Simulation summary

monoclinic SiP (Cm, No. 8) by r2SCAN => atomic volume 21.8 Å^3/atom [experiment: SiP (Cmc21): volume = 20.64 Å³/atom (293 K, diffraction)]
rhombohedral Ca2Rh3As (R-3m, No. 166), ε_biax = -0.5% in the (0001) plane by PET-OMAD-S (machine-learned potential) => atomic volume 17.0 Å^3/atom
ScGaAlN3 (I4mm), +1.5% biaxial strain in the (110) plane by r2SCAN => atomic volume 10.0 Å^3/atom
orthorhombic BeSiN2 by revPBE => atomic volume 8.6 Å^3/atom [experiment: volume = 8.36 Å³/atom (diffraction)]
rhombohedral YbFe2O4 (R-3m, No. 166) by PBEsol => atomic volume 11.9 Å^3/atom [experiment: volume = 12.33 Å³/atom (diffraction)]
tetragonal Y2RePt3Si4 (P-4m2, No. 115) by HSE06 => atomic volume 17.0 Å^3/atom
TiS3 (P21/m) by rev-vdW-DF2 => atomic volume 18.4 Å^3/atom [experiment: volume = 18.12 Å³/atom (293 K, diffraction)]
monoclinic BaSrHf2N4 (P21/m, No. 11) by r2SCAN => atomic volume 17.2 Å^3/atom